- K2TeClF5 (P21/c, 36 atoms per cell, diffraction): conventional cell volume (measured) 718.5 Å³
- Bi12PbO20 (I23, 66 atoms per cell, 293 K, diffraction): conventional cell volume (measured) 1090 Å³
- AlF3 (P4/nmm, Z = 16, diffraction): conventional cell volume (measured) 744.1 Å³
- C2H6O4NS2Cl (P21/c, Z = 4, 173 K, diffraction): conventional cell volume (measured) 748.3 Å³
- C8H7N3O3S (P-1, Z = 2, 293 K, diffraction): conventional cell volume (measured) 485.9 Å³
- H10C2N2O5 (P21212, Z = 2, diffraction): conventional cell volume (measured) 314.4 Å³
- Ca(OH)2 (C6, P-3m1, Z = 1): conventional cell volume (measured) 55.14 Å³
- Sr3GeO (Pnma, 20 atoms per cell, X-ray diffraction): conventional cell volume (measured) 514.9 Å³